Formula & Symmetry & System & Functional & Remark & Result & measured \\
\hline
FeBO₃ & Pnma, orthorhombic & - & r2SCAN+U & - & Neel temperature 309 K; mean field temperature 431 K; Curie Weiss temperature -483 K; magnon bandwidth 45 meV; fastest magnon speed 15 km/s & FeBO3 (R-3c): Néel temperature 348 K (single crystal, approximate) \\
rhombohedral SbI₃ & - & cell and ions relaxed in r2SCAN+rVV10 & B3LYP & it relaxed far from the starting structure & computed least direct gap 3.03 eV & band gap 2.3 eV \\
MgCrF₄ (magnesium chromium fluoride) & C2/c, monoclinic & temp. 300 K & r2SCAN+U & - & lattice thermal conductivity within one 100 nm grain (a) 4.4 W/(m K); lattice thermal conductivity within one 100 nm grain (b) 1.8 W/(m K); lattice thermal conductivity within one 100 nm grain (c) 4.6 W/(m K) & - \\
Rb2Zr6O13 & C2/m & - & r2SCAN shifted to the HSE06 gap & - & onset of direct absorption at 1 per μm 6.09 eV; computed onset above band gap 0.04 eV; onset of direct absorption at 10 per μm 6.38 eV; direct absorption at 589 nm 0.00 per μm; efficiency of an ideal solar cell 0.5 μm thick by direct absorption 0.0 % & - \\
ordered CaZr₀.₅Ti₀.₅SiO₅ & P1̄, triclinic & hole carriers & r2SCAN with spin–orbit coupling & - & Seebeck coefficient at 600 K (doping 1e+18 per cm³) 798 μV/K; Seebeck coefficient at 600 K (doping 1e+19 per cm³) 600 μV/K; Seebeck coefficient at 600 K (doping 1e+20 per cm³) 403 μV/K; Seebeck coefficient at 600 K (doping 1e+21 per cm³) 213 μV/K & - \\
HfNi₆Ga intermetallic & P4/mmm, tetragonal & - & DFT (r2SCAN) & - & shear modulus 89.2 GPa; Young's modulus 233 GPa; Poisson ratio 0.31; density 10.6 g/cm³; hydrostatic bulk modulus 202 GPa; universal anisotropy index 0.92 & - \\
NiSiF₆ & P3̄1c, trigonal & - & r2SCAN+U shifted to the HSE06 gap & - & onset of direct absorption at 1 per μm 6.55 eV; computed onset above band gap 0.01 eV; onset of direct absorption at 10 per μm 7.89 eV; direct absorption at 589 nm 0.00 per μm; efficiency of an ideal solar cell 0.5 μm thick by direct absorption 0.0 % & - \\
ScInTe₂ (scandium indium telluride) & R3m, rhombohedral & neutral indium vacancy (VIn), 28 atoms per supercell & HSE12s & - & density of states within about 0.4 eV of the Fermi level 0.124 states/eV per atom & - \\
SrTe₂ (strontium telluride) & C2/c, monoclinic & - & r2SCAN+rVV10 & - & nearest neighbours (Te–Te) 2.85 Å; nearest neighbours (Sr–Te) 3.40 Å & - \\
I & I4/mmm, tetragonal & - & rVV10 & - & volume 40 Å³/atom & I (Cmce): volume 41.15 Å³/atom (100 K, diffraction) \\
SrPbZn₂F₈ (strontium lead zinc fluoride) & I4̄, tetragonal & - & DFT (r2SCAN) & - & distance to the next valence band 1.03 eV & - \\
double perovskite Ba₂ScTaO₆ & - & barium vacancy (VBa) & hybrid DFT (HSE06) & - & transition level above valence band (0/-2) 0.41 eV; transition level below conduction band (0/-2) 4.25 eV & - \\
CoGaSn & F-43m & interstitial O & DFT (r2SCAN) & - & volume that one added O atom takes up 17.3 Å³; change of the cell's net moment with one O atom added 0.19 μB & - \\
AgCuF₄ (silver copper fluoride) & P2₁/c, monoclinic & temp. 300 K & DFT (r2SCAN) & - & median free path (heat carriers) 7.5 nm; median speed (heat carriers) 2.1 km/s; median lifetime (heat carriers) 3.3 ps & - \\
PdPtAg intermetallic & P3m1, trigonal & - & DFT (r2SCAN) & - & nearest neighbours (Ag–Ag) 2.78 Å; nearest neighbours (Pd–Pd) 2.78 Å; nearest neighbours (Pt–Pt) 2.78 Å & - \\
Ca₃Sc₂Bi₄ intermetallic & C2/m, monoclinic & - & r2SCAN+rVV10 & - & electrons per atom (filled shells, Sc 3d) 1.8; band centre from the Fermi level (filled shells, Sc 3d) -2.09 eV; electrons per atom (filled shells, Bi 6s) 1.8; band centre from the Fermi level (filled shells, Bi 6s) -11.01 eV; electrons per atom (filled shells, Bi 6p) 4.4; band centre from the Fermi level (filled shells, Bi 6p) -2.47 eV & - \\